compound; method; atomic volume [Å³/atom]; experiment
high-temperature Ba3YB3O9; DFT-r2SCAN; 14; Ba3YB3O9 (P63cm): volume 14.03 Å³/atom (diffraction)